TiIr7 [Fm-3m], +2% biaxial strain parallel to (001), zero out-of-plane strain by r2SCAN => average nearest-neighbor distance 2.747 angstrom, shortest Ir–neighbor distance in the first coordination shell 2.747 angstrom, distance from Ir to its farthest first-shell neighbor 2.774 angstrom
C12H12N2Te2 [P-1], at 6 GPa by HSE06+D3(BJ) => atomic volume 8.8 Å³/atom [experiment: C12H12N2Te2 (P-1) at ambient pressure: volume 11.63 Å³/atom (93 K, diffraction)]
CeC2 [I4/mmm] by SevenNet-0 (machine-learned potential) => lowest zone-centre optic mode frequency (negative when imaginary) 241.5 cm⁻¹
Ti3Al(10-10) on InAs(110) by r2SCAN+rVV10 (remark: this method failed a lab check: work of separation) => W_sep 2.20 J m-2
Ca2NiGa7 [P-4m2] by r2SCAN => atomic volume 18.7 Å³/atom
xenotime-type ScAsO4 by a fit to the RPA's screening (on r2SCAN's bands) => inverse screening length μ 1.44 Å⁻¹
SrCaPb2Cl8 [P2/m] by HSE06 => computed bandgap 4.50 eV
K6Na2MnW6O24·12H2O [R-3m] by r2SCAN+U => rms displacement of W along c at 298 K 0.106 angstrom, 298 K rms displacement ⟨u_⊥c²⟩^(1/2) of tungsten atoms 0.100 angstrom, rms displacement of O along c at 298 K 0.127 angstrom, 298 K rms displacement ⟨u_⊥c²⟩^(1/2) of oxygen atoms 0.134 angstrom, rms displacement of H along c at 298 K 0.180 angstrom, 298 K rms displacement ⟨u_⊥c²⟩^(1/2) of hydrogen atoms 0.196 angstrom
In2(CN2)3 [R-3c], n-type carriers by HSE06 + SOC => thermopower S with 1e+18 carriers/cm³ at 600 K -568 μV/K, thermopower S with 1e+19 carriers/cm³ at 600 K -371 μV/K, thermopower S with 1e+20 carriers/cm³ at 600 K -184 μV/K, thermopower S with 1e+21 carriers/cm³ at 600 K -57 μV/K
LiCaNi2Ge2 [Pmn21] by r2SCAN => total magnetic moment per atom 0.00 Bohr magnetons per atom
Sr2Cu(BO3)2 [C2/m] by r2SCAN+U => magnitude of e²qQ/h at the Cu site 45.4 MHz, position of the highest-frequency peak in the copper NQR spectrum 22.9 MHz, EFG V_zz (B) 2.73 ×10²¹ V/m², asymmetry parameter of the electric field gradient at B 0.25, magnitude of e²qQ/h at the B site 2.68 MHz, position of the highest-frequency peak in the boron NQR spectrum 1.36 MHz
BaAg2AlS4 [I222] by r2SCAN => normalized first moment of the occupied S 3p projected density of states about E_F -2.51 eV
SiGe(110) on KLaTe2(10-14) by r2SCAN+rVV10 => W_sep 0.654 J m-2, minimum distance across the interface d_min 2.62 angstrom, interface dipole 1.08 eV
Ca3Hf3WN8 [R-3m] by r2SCAN shifted to the HSE06 gap => zero-frequency electronic refractive index 2.80, ion-clamped dielectric constant 7.85, real refractive index (589 nm) 3.23, zero-frequency electronic birefringence Δn(0) 0.305, birefringence at 589 nm 0.449, direct absorption edge (α = 1 μm⁻¹) 2.04 eV
ZrTeS [C2/m] by r2SCAN+rVV10 => imaginary part of the interband dielectric function at 3 eV 5.2, imaginary part of the interband dielectric function at 5 eV 11
Hf6ZrNbN8 [Cm], neutral missing nitrogen atom (VN) (site 7 of 8), 48-atom supercell by r2SCAN (remark: doubtful: the cells may differ in a second way, such as a distortion that only some of them made, so their differences needn't come from the stated change) => max. displacement of host atoms 0.135 angstrom
Sm2(CN2)3 [C2/m], holes by r2SCAN + SOC => thermopower S with 1e+18 carriers/cm³ at 300 K 643 μV/K, thermopower S with 1e+19 carriers/cm³ at 300 K 445 μV/K, thermopower S with 1e+20 carriers/cm³ at 300 K 250 μV/K, thermopower S with 1e+21 carriers/cm³ at 300 K 90 μV/K
Bi2AsS2 [C2/m], holes in the valence band by HSE06 + SOC => thermopower S with 1e+18 carriers/cm³ at 900 K -26 μV/K, thermopower S with 1e+19 carriers/cm³ at 900 K 17 μV/K, thermopower S with 1e+20 carriers/cm³ at 900 K 110 μV/K
Gd3Sn [Pm-3m] by r2SCAN => atomic volume 29.1 Å³/atom
InAlIrO6 [P-31c] by r2SCAN => avg. spin mag. moment per Ir (own + induced) 2.65 Bohr magnetons
CoRuS2 [P-4m2] by r2SCAN+rVV10 => mean imaginary dielectric constant ε₂ due to interband transitions at wavelengths of 800 to 2500 nm 11
HoAuSn [F-43m], holes in the valence band by r2SCAN + SOC (remark: The undoped crystal's own electrons and holes change the coefficient by 10 μV/K or more up to 10²⁰ per cm³ at 300 K, up to 10²⁰ at 600 K and up to 10²⁰ at 900 K, and the second set's often at heavier doping and lower temperature too. Those values, of which some even have their sign reversed, hang on the overlap, and on giving electrons and holes the same relaxation time. r2SCAN can close a real gap. In the DFT code and without spin-orbit coupling, HSE06 gives these bands a gap of 0.21 eV) => thermopower S with 1e+18 carriers/cm³ at 300 K -37 μV/K, thermopower S with 1e+19 carriers/cm³ at 300 K -23 μV/K, thermopower S with 1e+20 carriers/cm³ at 300 K 64 μV/K, thermopower S with 1e+21 carriers/cm³ at 300 K 23 μV/K
orpiment (As2S3), magnesium-for-arsenic substitution (MgAs), Wyck. 4e, frac. coords 0.1 0.31 0.23, defect's lowest-energy growth limit by r2SCAN+rVV10 with HSE06 band edges => defect formation energy ΔH_D,q (q = +3, E_F = E_V) 0.22 eV, defect formation energy ΔH_D,q (q = +2, E_F = E_V) 0.60 eV, defect formation energy ΔH_D,q (q = +1, E_F = E_V) 0.76 eV, defect formation energy ΔH_D,q (q = -1, E_F = E_V) 2.68 eV
Na2TlPuCl8 [P2/m] by r2SCAN+U => EFG V_zz (Na) 0.38 ×10²¹ V/m², asymmetry parameter of the electric field gradient at Na 0.05, magnitude of e²qQ/h at the Na site 0.968 MHz, position of the highest-frequency peak in the sodium NQR spectrum 0.484 MHz, EFG V_zz (Tl) -21.9 ×10²¹ V/m², asymmetry parameter of the electric field gradient at Tl 0.37
CaV4S8 [F-43m] by r2SCAN => shear modulus μ 19 GPa, Young modulus 51 GPa
P63/mmc C(0001) on Pa-3 CuS2(100) by r2SCAN+rVV10 => W_sep 0.34 J m-2, minimum distance across the interface d_min 3.27 angstrom, V_CPD -1.26 eV
Zr5FeSb3 [P63/mcm] by r2SCAN => atomic volume 20.9 Å³/atom
Zn2CdHgS3Se [Amm2] by HSE06 => mean interatomic distance between zinc and its 4 nearest neighbouring atoms 2.399 angstrom
In2AlNAs2 [Imm2] by PBEsol => bulk modulus K 80 GPa
BaCuAl2 [Cmcm] by r2SCAN => plasma energy 4.09 eV, root mean square (RMS) electron velocity on the Fermi surface 5.71 ×10⁵ m/s, ρ_0λ product 17.8 ×10⁻¹⁶ Ω m², lowest plasma frequency ω_p 3.29 eV, maximum plasma energy ħω_p 4.53 eV, best-axis ρλ 14.9 ×10⁻¹⁶ Ω m²
MgZrN2 [I41/amd], missing magnesium atom (VMg), under the most favorable growth conditions for the defect by r2SCAN with HSE06 band edges => defect formation energy ΔH_D,q (q = +4, E_F = E_V) 2.54 eV, defect formation energy ΔH_D,q (q = +3, E_F = E_V) 3.37 eV, defect formation energy ΔH_D,q (q = +2, E_F = E_V) 4.32 eV, defect formation energy ΔH_D,q (q = -2, E_F = E_V) 5.37 eV
V2Rh3Pd [Cmmm] by r2SCAN => imaginary part of the interband dielectric function at 3 eV 25, imaginary part of the interband dielectric function at 5 eV 6.4